DFT results

| Formula | Symmetry | lab value | Theory | Result |
|---|---|---|---|---|
| GdYZn₂As₂O₂ | P4mm | - | r²SCAN | Neel temperature 3.6 K; mean field temperature 8.6 K; Curie Weiss temperature -8.1 K; magnon bandwidth 0.65 meV; fastest magnon speed 0.27 km/s |
| KMnF₃ | I4/mcm | Néel temperature 86.6 K (by photopyroelectric calorimetry, on a single crystal); KMnF3 (Pm-3m): Curie-Weiss temperature -158 K (single crystal, Curie-Weiss fit above 200 K, magnetic susceptibility) | r2SCAN+U | Neel temperature 83 K; mean field temperature 117 K; Curie Weiss temperature -126 K; magnon bandwidth 12 meV; fastest magnon speed 4.5 km/s |
| LaMnN3 | P-1 | - | r²SCAN | Neel temperature 828 K; mean field temperature 2380 K; Curie Weiss temperature 623 K; magnon bandwidth 788 meV; fastest magnon speed 140 km/s; slowest magnon speed 27 km/s |
| AgGeTeO6 | C2/c | - | r²SCAN | Neel temperature 57 K; mean field temperature 98 K; Curie Weiss temperature -73 K; magnon bandwidth 63 meV; fastest magnon speed 51 km/s; slowest magnon speed 16 km/s |
| TiVO₃ | R3c | - | r²SCAN | Neel temperature 210 K; mean field temperature 300 K; Curie Weiss temperature -314 K; magnon bandwidth 60 meV; fastest magnon speed 19 km/s |
| MnGaNbO₆ | P4₂nm | - | r2SCAN+U | Neel temperature 17 K; mean field temperature 23 K; Curie Weiss temperature 5.4 K; magnon bandwidth 5.8 meV; fastest magnon speed 1.1 km/s |
| Li₇CrN₄ | P4₂/nmc | - | r²SCAN | Neel temperature 11 K; mean field temperature 16 K; Curie Weiss temperature -24 K; magnon bandwidth 10 meV; fastest magnon speed 4.0 km/s |
| RbHg2MnCl8 | P-1 | - | r2SCAN+U+rVV10 | Neel temperature 1.5 K; mean field temperature 2.0 K; Curie Weiss temperature -1.3 K; magnon bandwidth 0.32 meV |
| Sr₂MnNbO₆ | C2/c | - | r2SCAN+U | Neel temperature 44 K; mean field temperature 84 K; Curie Weiss temperature 10 K; magnon bandwidth 20 meV; fastest magnon speed 7.8 km/s; slowest magnon speed 0.99 km/s |